First-principles data

Compound & Symmetry & System & Theory & Result & measured \\
\hline
Sr3NSb & Pm-3m, #221 & with the lattice vectors of Ca3NSb & PBEsol & lowest zone-center optical phonon frequency (negative if imaginary) 72.76 1/cm & - \\
ordered MgS0.5Se0.5 & P-4m2, #115 & - & PBEsol & lowest zone-center optical phonon frequency (negative if imaginary) 96.47 1/cm; ⟨ε_∞⟩ 4.436; isotropically averaged refractive index n(λ → ∞) 2.106; Δn (n_e − n_o) 0.002 & - \\
NiS & P4_2/mmc, #131 & - & PBEsol & lowest zone-center optical phonon frequency (negative if imaginary) 147.7 1/cm & - \\
CaMg2Sb2 & P-3m1 & +0.5% biaxial strain in the (0001) plane & PBEsol & lowest zone-center optical phonon frequency (negative if imaginary) 76.90 1/cm; mean κ_lat (T = 300 K) 4.883 W/(m·K); in-plane (⊥ c) lattice thermal conductivity at 300 K 4.915 W/(m·K); c-axis lattice thermal conductivity at 300 K 4.820 W/(m·K); κ_l,avg (300 K, no isotope scattering) 4.936 W/(m·K) & unstrained CaMg2Sb2 (P-3m1): thermal conductivity 4.55 W/(m K) (polycrystal, 295 K, laser flash) \\
La2ScAlO6 & P4/mmm, #123 & - & PET-OMat-S (machine-learned potential) & lowest zone-center optical phonon frequency (negative if imaginary) -109.5 1/cm & - \\
CuInS2 & R-3m, #166 & - & PET-OMAD-S (machine-learned potential) & lowest zone-center optical phonon frequency (negative if imaginary) 72.35 1/cm & - \\
YPtP & F-43m & - & PBEsol & lowest zone-center optical phonon frequency (negative if imaginary) 138.2 1/cm & - \\
zinc-blende CdS & F-43m & +1.5% biaxial strain in the (001) plane & PBEsol & lowest zone-center optical phonon frequency (negative if imaginary) 226.3 1/cm & - \\
HfPd2Ga & Fm-3m, #225 & - & LDA & lowest zone-center optical phonon frequency (negative if imaginary) 89.58 1/cm & - \\
ZrAgCuAl & P4mm, #99 & - & PBEsol & lowest zone-center optical phonon frequency (negative if imaginary) 128.1 1/cm & - \\
IrCuAl2 & P4/mmm, #123 & - & PET-OMat-S (machine-learned potential) & lowest zone-center optical phonon frequency (negative if imaginary) 56.53 1/cm & - \\
rutile GeO2 & P4_2/mnm, #136 & (001) biaxial strain, ε = -1.2% & CHGNet 0.3.0 (machine-learned potential) & lowest zone-center optical phonon frequency (negative if imaginary) 121.4 1/cm & - \\
B4C3 & R-3m & - & PBEsol & lowest zone-center optical phonon frequency (negative if imaginary) 86.11 1/cm; mean κ_lat (T = 300 K) 42.06 W/(m·K); in-plane (⊥ c) lattice thermal conductivity at 300 K 57.92 W/(m·K); c-axis lattice thermal conductivity at 300 K 10.33 W/(m·K); κ_l,avg (300 K, no isotope scattering) 45.04 W/(m·K) & - \\
wurtzite GaN & P63mc & +1.6% biaxial strain in the (11-20) plane & PBEsol & lowest zone-center optical phonon frequency (negative if imaginary) 135.4 1/cm; ⟨ε_∞⟩ 6.010; isotropically averaged refractive index n(λ → ∞) 2.451 & unstrained GaN (P63mc): electronic permittivity 5.35; unstrained GaN (wurtzite, P63mc): refractive index 2.35 (at 1000 nm) \\
CdMgZn2Se4 & P-42m, #111 & (110) biaxial strain, ε = +0.8% & PBE & lowest zone-center optical phonon frequency (negative if imaginary) 56.20 1/cm & - \\
TaWMoP3 & P3m1, #156 & - & PBEsol & lowest zone-center optical phonon frequency (negative if imaginary) 127.5 1/cm; phonon resistivity ρ_ph perpendicular to c at T = 300 K 21.05 uOhm cm; phonon-limited resistivity along the c axis at 300 K 13.57 uOhm cm; λ_ep 0.319; mean free path of electrons at 300 K 7.579 nm & - \\
cubic K3Sb & Fm-3m & - & PBEsol & lowest zone-center optical phonon frequency (negative if imaginary) 61.95 1/cm & - \\
palladinite (PdO) & - & at a pressure of 5 GPa & PBE & lowest zone-center optical phonon frequency (negative if imaginary) 151.2 1/cm & - \\
Cd2Zn2S3Te & P3m1 & - & Stillinger-Weber (force field) & lowest zone-center optical phonon frequency (negative if imaginary) 48.97 1/cm & - \\
purple plague (AuAl2) & Fm-3m & +0.8% biaxial strain in the (110) plane & PET-OMat-S (machine-learned potential) & lowest zone-center optical phonon frequency (negative if imaginary) 200.9 1/cm & - \\
ordered In0.5Al0.5Sb & P-4m2, #115 & under +3% shear between [001] and [110] & PBE & lowest zone-center optical phonon frequency (negative if imaginary) 49.90 1/cm & - \\
Ga & Cmce, #64 & at a pressure of 10 GPa & PBE & lowest zone-center optical phonon frequency (negative if imaginary) 85.76 1/cm & - \\
TaTiRu2 & P4/mmm, #123 & - & PBEsol & lowest zone-center optical phonon frequency (negative if imaginary) 128.7 1/cm & - \\
A15 V3Ir & - & - & MACE-MPA-0 (machine-learned potential) & lowest zone-center optical phonon frequency (negative if imaginary) 67.88 1/cm & - \\